| Formula | Space group | System | Theory | Average volume per atom [Å³/atom] | experiment |
|---|---|---|---|---|---|
| InCuBaSi2 | I-4m2 | - | r²SCAN | 21.7 | - |
| Cr2Lu2C3 | C2/m | -0.8% equibiaxial strain in (100) | r²SCAN | 12.6 | - |
| Sr3GeO | Imma | - | AM05 | 25.4 | Sr3GeO (Pnma): volume = 25.73 Å³/atom (diffraction) |
| BiNdO2Cl2 | P4mm | - | r²SCAN | 18.6 | - |